crystal & space group & case & functional & remark & result & measured \\
\hline
F-43m AlAs(110) on I4/mmm Th2N2Te(101) & - & - & r2SCAN+rVV10 & - & work of separation 0.83 J/m²; shortest distance across 1.87 Å; interface dipole 2.17 eV & - \\
Na$_2$N$_2$O$_3$·H$_2$O & #57 & - & r2SCAN & - & distance to the next valence band 0.00 eV & - \\
C$_4$H$_4$I$_2$ZnN$_2$ & #74 & - & HSE06+D3(BJ) & - & theoretical smallest direct gap 2.749 eV; hole mass (harmonic mean over directions) 0.656 m_e & - \\
Yb$_2$CdS$_4$ thiospinel & - & - & r2SCANh & - & theoretical least direct gap 1.19 eV & band gap 2.4 eV (powder, 300 K, optical) \\
rhombohedral MoS$_2$ (0001) grown on SiO$_2$ (101) [P4$_1$2$_1$2] & - & - & r2SCAN+rVV10 with HSE06 band edges & - & valence offset (film less substrate) 3.72 eV; conduction offset (film less substrate) -2.42 eV & - \\
CaMgLa4Zn6 & I4/mmm & - & vdW-DF3-opt2 & - & density of states within about 0.4 eV of the Fermi level 0.818 states/eV per atom & - \\
B$_{0.933}$Ni$_{0.067}$As & #216 & random solid solution & r2SCAN & - & volume 14.0 Å³/atom & - \\
titanium tantalum carbide Ti$_3$TaC & #221 & - & HSE06 & without LO-TO splitting & highest zone-center phonon frequency 607 cm-1 & - \\